Experimentally, NiGa2O4 (alloy, Fd-3m) has a band gap of 3.8 eV (film, spectroscopic ellipsometry). When nickel gallate (NiGa2O4) (No. 8) is calculated with HSE06 hybrid DFT, the calculated direct gap E_g^dir is 3.10 eV.

Experiment gives HfSe1.5S0.5 (alloy, P-3m1) a band gap of 1.35 eV (300 K, optical absorption edge). When ordered HfSe1.5S0.5 (No. 31) is calculated with HSE06 hybrid DFT, the calculated direct gap E_g^dir is 1.34 eV, the calculated E_g (with SOC) is 1.13 eV and the calculated smallest direct gap including spin–orbit coupling (SOC) is 1.19 eV.

When CuCdZnF6 (No. 163) is calculated with HSE06 hybrid DFT, the calculated direct gap E_g^dir is 4.44 eV.

We ran PBE0 on cubic iron(II,III) oxide and found that its calculated direct gap E_g^dir is 1.76 eV.

When Rb5Ti4O6F9 (No. 15) is calculated with HSE06 hybrid DFT, the calculated direct gap E_g^dir is 4.48 eV, the calculated E_g (with SOC) is 4.48 eV, the theoretical density is 4.13 g cm⁻³ and the formation energy with respect to competing phases is 46 meV atom⁻¹.

We ran HSE06 hybrid DFT on CsMnCrF6 (No. 149) and found that its calculated direct gap E_g^dir is 5.05 eV.

We ran HSE06 hybrid DFT on Na3BaAs2 (Immm) and found that its calculated direct gap E_g^dir is 1.48 eV and its calculated E_g (with SOC) is 1.40 eV.

We ran r2SCAN+U+rVV10 on CaMnSn2Br8 (P2/m) and found that its calculated direct gap E_g^dir is 2.79 eV and its calculated E_g (with SOC) is 2.71 eV.

In experiments on Ca3N2 (α, anti-bixbyite, Ia-3), the band gap is 1.55 eV. We ran r2SCAN meta-GGA on calcium nitride (Ca3N2) (No. 164) and found that its calculated direct gap E_g^dir is 2.57 eV.

We ran HSE06 hybrid DFT on CsS3Br2 (No. 2) and found that its calculated direct gap E_g^dir is 2.88 eV.

As measured, B6As (R-3m) has a band gap of 3.47 eV (0 K, photoluminescence at 8-294 K). As measured, B6As (R-3m) has a smallest direct gap of 3.46 eV (film, room-temperature spectroscopic ellipsometry). When B6As (R-3m) is calculated with GW (G0W0@r2SCAN), the calculated direct gap E_g^dir is 3.73 eV, the quasiparticle weight at the valence band maximum is 0.80, the quasiparticle renormalization factor Z at the CBM is 0.82, the calculated E_g (with SOC) is 3.57 eV and the calculated smallest direct gap including spin–orbit coupling (SOC) is 3.74 eV.

We ran HSE06 hybrid DFT on La3GdW6O23S (No. 1) and found that its calculated direct gap E_g^dir is 3.78 eV.

When Ag2MgSiSe4 (No. 121) is calculated with HSE06 hybrid DFT, the calculated direct gap E_g^dir is 1.86 eV and the calculated E_g (with SOC) is 1.81 eV.

We ran HSE06 hybrid DFT on Y3CuGeSe7 (No. 173) and found that its calculated direct gap E_g^dir is 2.06 eV and its calculated E_g (with SOC) is 2.00 eV.

We ran HSE06 hybrid DFT on ZnInGaTe2S2 (No. 1) and found that its calculated direct gap E_g^dir is 2.15 eV, its calculated E_g (with SOC) is 2.04 eV and its calculated smallest direct gap including spin–orbit coupling (SOC) is 2.04 eV.

When Al2BiAs (No. 122) is calculated with HSE06+D3, the calculated direct gap E_g^dir is 1.49 eV, the theoretical density is 5.42 g cm⁻³ and the formation energy with respect to competing phases is 64 meV atom⁻¹.

Experiment gives SiO2 (P42/mnm) an optical gap of 8.75 eV (single crystal, 290 K, optical absorption threshold). Experiment gives SiO2 (hexagonal, P3121) a band gap of 8.9 eV (direct). When SiO2 (P6522) is calculated with HSE06 hybrid DFT, the calculated direct gap E_g^dir is 7.54 eV and the calculated E_g (with SOC) is 7.39 eV.

We ran r2SCAN+rVV10 on Sr7PoBr12 (R-3) and found that its calculated direct gap E_g^dir is 4.05 eV and its calculated E_g (with SOC) is 3.55 eV.

When BaGeSe3 (No. 14) is calculated with HSE06 hybrid DFT, the calculated direct gap E_g^dir is 2.61 eV and the calculated E_g (with SOC) is 2.50 eV.

We ran HSE06 hybrid DFT on InAsSe (Pnma) and found that its calculated direct gap E_g^dir is 1.27 eV.

Measurements on YCu3S3 (trigonal, P-3) find a band gap of 1.78 eV (conductivity). We ran HSE06 hybrid DFT on YCu3S3 (No. 162) and found that its calculated direct gap E_g^dir is 2.51 eV and its calculated E_g (with SOC) is 2.24 eV.

We ran HSE06 hybrid DFT on GeO2N (No. 6) and found that its calculated direct gap E_g^dir is 5.47 eV and its calculated E_g (with SOC) is 5.47 eV.

When Nd2MgFeO6 (No. 14) is calculated with HSE06 hybrid DFT (remark: 4f levels left out), the calculated direct gap E_g^dir is 2.07 eV.

We ran HSE06 hybrid DFT on Rb6MgBr8 (No. 225) and found that its calculated direct gap E_g^dir is 5.24 eV, its calculated E_g (with SOC) is 5.04 eV and its calculated smallest direct gap including spin–orbit coupling (SOC) is 5.06 eV.